Computed values

- (NO2)2(S3O10) [Cc]: r2SCAN+rVV10 volume 13.1 Å^3/atom [experiment: volume = 13.88 Å³/atom (diffraction)]
- Ta4CoCu [P4/mcc]: r2SCAN meta-GGA elastic stiffness constant C11 329 GPa, elastic stiffness constant C12 166 GPa, elastic stiffness constant C13 159 GPa, elastic stiffness constant C33 342 GPa, elastic stiffness constant C44 84.6 GPa, elastic stiffness constant C66 69.3 GPa
- La2Ag3Zn [Cm]: DFT (PBEsol) lowest ω_opt(Γ) (< 0 if imaginary) 50.26 cm⁻¹, e-ph coupling constant 0.544, electron MFP at 300 K 3.495 nm
- β-BaZn2As2 [I4/mmm]: HSE06+SOC Seebeck coefficient Sa of the undoped material at 300 K -366 μV/K, Seebeck coefficient Sa of the undoped material at 600 K -248 μV/K, Seebeck coefficient Sa of the undoped material at 900 K -191 μV/K, c-axis Seebeck coefficient αc (undoped, T = 300 K) 526 μV/K, c-axis Seebeck coefficient αc (undoped, T = 600 K) 325 μV/K, c-axis Seebeck coefficient αc (undoped, T = 900 K) 247 μV/K
- BaHfSi3O9 [P-6c2], conduction electrons: r2SCAN+SOC peak τ-scaled power factor σS²/τ at 300 K under the constraint abs(S) ≥ 100 μV K⁻¹ 3.4 ×10¹⁰ W/(m K² s)
- UNpMnFe [F-43m]: r2SCAN meta-GGA volume 16.3 Å^3/atom
- FeCoNi2 [P4/mmm]: HSE06 hybrid DFT volume 11.3 Å^3/atom
- Ti6VBi2 [P-62m]: r2SCAN meta-GGA maximum local spin magnetic moment μ_spin within a sphere 0.47 μB
- C12H17AlK4O18 [P-1]: r2SCAN+rVV10 electron effective mass m* 14.00 mₑ
- monoclinic ZrO2, defect pair of a substitutional Ca impurity at the Zr site and a substitutional Sr impurity at the Zr site: HSE06 hybrid DFT Eb (> 0 is attractive) for EF at midgap -0.60 eV, Eb (> 0 is attractive) for EF at the CBM -0.60 eV
- EuAu2Cl8 [I422]: HSE06 hybrid DFT calculated smallest valence-to-conduction band separation at the same k-point 0.34 eV
- MnFeCo2 [P4/mmm]: r2SCAN meta-GGA net spin moment 2.27 μ_B/atom
- Ba3Mg2Zn4 [C2/m]: r2SCAN meta-GGA partial DOS of Ba 5d states at EF per eV and Ba atom 1.00, partial DOS of Zn 3d states at EF per eV and Zn atom 0.005
- La2BiTe [Pmmn]: HSEsol (remark: doubtful: it includes the strain energy of another functional's geometry) total energy with respect to the I41/amd-ordered phase 4.690 meV atom⁻¹
- AgMg2InSe4 [Cm], substitutional Al impurity at the Mg site, Wyckoff position 2a (0.74, 0, 0.09): HSE06 hybrid DFT (+/0) level relative to the valence band maximum 1.13 eV, (+/0) level's depth below the conduction band minimum 0.03 eV
- Rb3CuSe2 [R-3c]: HSE06 hybrid DFT calculated band gap 2.85 eV
- KNaThF6 [P-3], valence-band holes: HSE06+SOC (remark: The holes are so heavy that they may hop rather than move in bands, which the calculation assumes) thermoelectric power at 300 K and a carrier density of 1e+18 cm⁻³ 818 μV/K, thermoelectric power at 300 K and a carrier density of 1e+19 cm⁻³ 620 μV/K, thermoelectric power at 300 K and a carrier density of 1e+20 cm⁻³ 422 μV/K, thermoelectric power at 300 K and a carrier density of 1e+21 cm⁻³ 224 μV/K
- SrICl [Pnma]: diffusion Monte Carlo on cohesion (with LDA's fixed nodes) E_coh (DMC) 3.86 eV per atom
- RaIF [P4/nmm]: r2SCAN+rVV10 n-type DOS effective mass 0.50 mₑ, effective density of states in the conduction band at 300 K 8.8e+18 cm⁻³, spacing of the two lowest CBs 0.36 eV, hole effective mass mh* 1.8 mₑ, mdh* 3.9 mₑ, valence band effective density of states Nv at 300 K 1.9e+20 cm⁻³
- C2H6KNO4S2 [P2_1/c]: r2SCAN+rVV10 convex hull distance ΔE_hull 211 meV atom⁻¹, cohesive energy Ec 4.03 eV per atom, mass per unit volume 1.98 g/cc
- P63/m Nb3Se4(10-10) on Pnma Co2Si(100): r2SCAN+rVV10 interfacial work of separation 2.42 J m⁻², minimum atom–atom distance between film and substrate 2.27 angstrom, Φ(Nb3Se4) − Φ(Co2Si) -0.485 eV
- BaGaAl [C2]: r2SCAN meta-GGA density of states at the Fermi level 0.27 per eV per atom
- FeH2P2O7 [C2/c]: r2SCAN+U Néel temperature TN 4.8 K, mean-field transition temperature TMF 7.0 K, Weiss temperature -7.8 K, energy span of the magnon dispersion 0.95 meV, maximum magnon velocity 0.64 km/s, lowest magnon velocity 0.16 km/s
- CaAg2SnS4 [I-42m]: G0W0 from r2SCAN p-type Fermi surface complexity factor Nv*K* from G0W0 2.5, G0W0 hole effective mass along the lightest direction 0.95 mₑ, G₀W₀ quasiparticle hole mass in the direction of largest mass 1.14 mₑ, assured G₀W₀ valence-band complexity factor 1.0, assured G0W0 hole DOS effective mass 1.17 mₑ